Computed values

r²SCAN+rVV10 run on bilayer InGaS3 finished: normal traction–separation stiffness = 44.4 GPa/nm, interlayer shear stiffness = 11.4 GPa/nm, interlayer gap between outermost atomic planes = 2.50 angstrom
r2SCAN run on CeRhGa (space group Pnma) finished: DOS at EF = 1.29 per eV per atom
r²SCAN+rVV10 with HSE06 band edges run on P-3m1 MgI2(0001) on I4/mmm Bi2O2Se(101) finished: ΔEv (MgI2 relative to Bi2O2Se) = -1.98 eV, ΔEc (MgI2 relative to Bi2O2Se) = 1.21 eV
r2SCAN run on Zr4NiPt (space group I422) finished: partial DOS of Zr 4d states at EF per eV and Zr atom = 1.09, partial DOS of Ni 3d states at EF per eV and Ni atom = 0.40, partial DOS of Pt 5d states at EF per eV and Pt atom = 0.18
rVV10 run on C10H6S2 (space group P-1), at 1 GPa finished: average volume per atom = 10.5 Å³/atom [experiment: C10H6S2 (P-1) at ambient pressure: volume 11.80 Å³/atom (298 K, diffraction)]
r2SCAN run on CuAg2Zn5 (space group I4/mmm) finished: ρ × λ (worst axis) = 10.8 ×10⁻¹⁶ Ω m²
r2SCAN run on Cu3SiSe4 (space group I-42m) finished: reflectivity at 450 nm = 24 %, reflectivity at 550 nm = 22 %, reflectivity at 633 nm = 15 %, reflectivity at 650 nm = 14 %
r2SCAN run on Y3RuIn2 (space group Cmmm) finished: DOS at EF = 0.41 per eV per atom
r2SCAN run on inverse trirutile WV2O6, Ta incorporated on the vanadium sublattice, site fraction 1/8 finished: D(E) averaged from about 0.4 eV below to about 0.4 eV above EF = 0.288 states/eV per atom, near-EF spin polarization = 94.58 %, net μ_spin per cell = 16 μ_B, largest atomic spin magnetic moment = 1.728 μ_B
r²SCAN+U run on Fe2O(SO4)2(11-1) (space group C2/m), top layer O (out of OS), then O, S (out of OS) and O, from the bulk band edges finished: surface electron affinity (EA) = 6.75 eV
PBEsol run on Fe8Co2SnSi (space group I4/mmm) (remark: without LO-TO splitting) finished: maximum zone-center phonon frequency (no LO-TO splitting) = 317 cm^-1
r2SCAN run on Zn3BeO4 (space group Pmn2_1), temp. 300 K finished: intragranular κ_lat along the a axis (grain size 100 nm) = 8.6 W m⁻¹ K⁻¹, lattice contribution to the thermal conductivity along b within one grain of size 100 nm = 7.5 W m⁻¹ K⁻¹, grain-interior phonon thermal conductivity parallel to c at 100 nm grain size = 10 W m⁻¹ K⁻¹
r2SCAN run on YZn2Al3 (space group C2/m) finished: interband contribution to ε2 at 3 eV = 20, interband contribution to ε2 at 5 eV = 5.1
r2SCAN run on MgZr3Rh4 (space group R-3m) finished: ωp = 4.53 eV, root-mean-square Fermi velocity = 4.21 ×10⁵ m/s, figure of merit ρ0λ = 10.8 ×10⁻¹⁶ Ω m², ħω_p,min = 4.35 eV, highest plasma frequency ωp in any direction = 4.62 eV, ρ × λ (best axis) = 10.5 ×10⁻¹⁶ Ω m²
HSE06+D3 run on Ca4TiN4 (space group P-1) finished: calculated Eg^dir = 2.78 eV, ρ = 3.26 g/cm3, energy relative to competing phases = -53 meV per atom
HSE06 + spin-orbit coupling run on Bi2ZnZrO6 (space group R3), electron transport finished: thermoelectric power (TEP) at 900 K with doping of 1e+18 per cubic centimetre = -696 μV/K, thermoelectric power (TEP) at 900 K with doping of 1e+19 per cubic centimetre = -498 μV/K, thermoelectric power (TEP) at 900 K with doping of 1e+20 per cubic centimetre = -302 μV/K, thermoelectric power (TEP) at 900 K with doping of 1e+21 per cubic centimetre = -123 μV/K